{"compound": "Ca3GdTi4O12", "space_group": "Pm", "method": "DFT-HSE06", "maximum absolute local magnetic moment on Gd (atomic-sphere integration) [μB]": 6.87, "maximum absolute local magnetic moment on Ti (atomic-sphere integration) [μB]": 0.19}
{"compound": "rhombohedral CaGa3(BO3)4", "space_group": "R32, #155", "method": "DFT-HSE06", "maximum absolute local magnetic moment on O (atomic-sphere integration) [μB]": 0.10}
{"compound": "cubic Ba2CrSbO6", "space_group": "Fm-3m, #225", "method": "DFT-HSE06", "maximum absolute local magnetic moment on Cr (atomic-sphere integration) [μB]": 2.49}
{"compound": "hexagonal MnTi3O8", "space_group": "P63mc, #186", "method": "DFT-HSE06", "maximum absolute local magnetic moment on Mn (atomic-sphere integration) [μB]": 2.67}
{"compound": "triclinic BaCu2(AsO4)2", "space_group": "P-1, #2", "method": "DFT-HSE06", "maximum absolute local magnetic moment on Cu (atomic-sphere integration) [μB]": 0.75}
{"compound": "monoclinic CuNi2Se3", "space_group": "P21/m, #11", "method": "DFT-HSE06", "maximum absolute local magnetic moment on Ni (atomic-sphere integration) [μB]": 1.05}
{"compound": "monoclinic Re2OCl8", "space_group": "C2/m, #12", "method": "DFT-HSE06", "maximum absolute local magnetic moment on Re (atomic-sphere integration) [μB]": 0.75, "maximum absolute local magnetic moment on O (atomic-sphere integration) [μB]": 0.20, "maximum absolute local magnetic moment on Cl (atomic-sphere integration) [μB]": 0.12}
{"compound": "RbFe3P3O8F6", "space_group": "C2/c", "method": "DFT-HSE06", "maximum absolute local magnetic moment on Fe (atomic-sphere integration) [μB]": 3.46}
{"compound": "tetragonal ZnIrNbO6", "space_group": "P42nm, #102", "method": "DFT-HSE06", "maximum absolute local magnetic moment on Ir (atomic-sphere integration) [μB]": 0.84, "maximum absolute local magnetic moment on O (atomic-sphere integration) [μB]": 0.16}
{"compound": "cubic Ce2Zr2O7", "space_group": "Fd-3m, #227", "method": "DFT-HSE06", "maximum absolute local magnetic moment on Ce (atomic-sphere integration) [μB]": 0.94}
{"compound": "tetragonal CoGaAlO4", "space_group": "P41, #76", "method": "DFT-HSE06", "maximum absolute local magnetic moment on Co (atomic-sphere integration) [μB]": 2.60}
{"compound": "triclinic KSn2VCl8", "space_group": "P-1, #2", "method": "DFT-HSE06", "maximum absolute local magnetic moment on V (atomic-sphere integration) [μB]": 1.74}
{"compound": "monoclinic AgFeF5", "space_group": "C2/c, #15", "method": "DFT-HSE06", "maximum absolute local magnetic moment on Fe (atomic-sphere integration) [μB]": 4.07, "maximum absolute local magnetic moment on Ag (atomic-sphere integration) [μB]": 0.62}
{"compound": "monoclinic MoP2O7", "space_group": "C2/c, #15", "method": "DFT-HSE06", "maximum absolute local magnetic moment on Mo (atomic-sphere integration) [μB]": 1.11}
{"compound": "triclinic C12H14Cu3N16O6", "space_group": "P-1, #2", "method": "DFT-HSE06", "maximum absolute local magnetic moment on Cu (atomic-sphere integration) [μB]": 0.74}
{"compound": "trigonal RbZnRuCl6", "space_group": "P312, #149", "method": "DFT-HSE06", "maximum absolute local magnetic moment on Ru (atomic-sphere integration) [μB]": 0.75}
{"compound": "monoclinic Li5NiMn2O8", "space_group": "C2/m, #12", "method": "DFT-HSE06", "maximum absolute local magnetic moment on Mn (atomic-sphere integration) [μB]": 2.63, "maximum absolute local magnetic moment on Ni (atomic-sphere integration) [μB]": 0.95}
{"compound": "orthorhombic BaMn2O3", "space_group": "Immm, #71", "method": "DFT-HSE06", "maximum absolute local magnetic moment on Mn (atomic-sphere integration) [μB]": 4.05, "expt.": "ordered moment 4.7 μB (for Mn, roughly, at 3 K, by neutron diffraction, on a powder)"}
{"compound": "hexagonal GaVO3", "space_group": "P63/mmc, #194", "method": "DFT-HSE06", "maximum absolute local magnetic moment on V (atomic-sphere integration) [μB]": 1.62}
{"compound": "Li2CeLuF8", "space_group": "I-4", "method": "DFT-HSE06", "maximum absolute local magnetic moment on Ce (atomic-sphere integration) [μB]": 0.94}
{"compound": "monoclinic CoZrBr6", "space_group": "C2/c, #15", "method": "DFT-HSE06", "maximum absolute local magnetic moment on Co (atomic-sphere integration) [μB]": 2.68}
{"compound": "RbCu2UBr8", "space_group": "P-1", "method": "DFT-HSE06", "maximum absolute local magnetic moment on U (atomic-sphere integration) [μB]": 1.94, "maximum absolute local magnetic moment on Cu (atomic-sphere integration) [μB]": 0.26, "maximum absolute local magnetic moment on Br (atomic-sphere integration) [μB]": 0.11}
{"compound": "rhombohedral ZnTiW(PO4)3", "space_group": "R3c, #161", "method": "DFT-HSE06", "maximum absolute local magnetic moment on W (atomic-sphere integration) [μB]": 1.33, "maximum absolute local magnetic moment on Ti (atomic-sphere integration) [μB]": 0.13}
{"compound": "monoclinic TlMnCr2O8", "space_group": "C2/m, #12", "method": "DFT-HSE06", "maximum absolute local magnetic moment on Mn (atomic-sphere integration) [μB]": 3.30}